crystal	space group	case	method	remark	volume [Å³/atom]	experiment
Cu5SnO4(BO3)2	P21/c	-	r2SCAN+U	-	10	-
tetragonal Au2ZnGeTe4	I-4, tetragonal	-	HISS+SOC	-	29	-
monoclinic Rb2AuAgTe2	C2/m, monoclinic	-	DFT-r2SCAN	-	41	-
monoclinic Y2GeO5	C2/c, monoclinic	-	DFT-r2SCAN	-	14	volume = 14.09 Å³/atom (300 K, diffraction)
hexagonal MgHf2C	P63/mmc, hexagonal	-	DFT-r2SCAN	-	18	-
rhombohedral SrLa4Y3Se8	R-3m, rhombohedral	-	r2SCAN+rVV10	-	26	-
Pt3Te8	R-3	-	r2SCAN+rVV10	-	25	-
rhombohedral InGaSc2N4	R3m, rhombohedral	-	DFT-PBEsol	-	14	-
AlSb	Cm	-	DFT-r2SCAN	-	26	AlSb (F-43m): volume = 28.86 Å³/atom (diffraction)
orthorhombic BaTi2O5	Pnma, orthorhombic	biaxially strained by +0.75% in the (100) plane	DFT-PBEsol	-	14	unstrained BaTi2O5 (C2): volume = 12.70 Å³/atom (293 K, diffraction)
tetragonal Hf2Au	I4/mmm, tetragonal	-	MACE-MPA-0 (a learned potential that was trained on PBE), at its own relaxed structure and not DFT's	-	20	volume = 20.19 Å³/atom (diffraction)
Mo0.743W0.257Se2	R3m, rhombohedral	chemically disordered alloy	r2SCAN+rVV10	-	21	-
α-CoSn3	-	-	DFT-r2SCAN	-	21	-
C7H8N4S	P21	-	r2SCAN+D3(BJ)	-	10	volume = 10.49 Å³/atom (296 K, diffraction)
trigonal Dy3CdO2(BH4)2Br3F2	P3, trigonal	-	r2SCAN+rVV10	-	13	-
cubic ZrPdPtZn	F-43m, cubic	-	DFT-r2SCAN	-	16	-
tetragonal LaSeF	-	-	DFT-r2SCAN	-	21	-
orthorhombic CsZnI3	Cmc21, orthorhombic	-	PBEsol+D3(BJ)	doubtful: it relaxed to a cell whose proportions differ from the given one's by over 8%	38	-
rhombohedral CS14	R-3m, rhombohedral	biaxially strained by -1.5% in the (0001) plane	HSE06+D3	-	27	unstrained CS14 (R-3m): volume = 25.30 Å³/atom (diffraction)
tetragonal Zr5Ni	P4/mmm, tetragonal	-	DFT-r2SCAN	-	21	-
ZrNbCAs	P63mc	-	DFT-r2SCAN	-	15	-
monoclinic GeP	-	-	OFR2	-	21	volume = 20.75 Å³/atom (90 K, diffraction)
tetragonal Ti2Tl	I4/mmm, tetragonal	-	rSCAN	-	19	-
orthorhombic Pd14CuSb	Amm2, orthorhombic	-	DFT-r2SCAN	-	15	-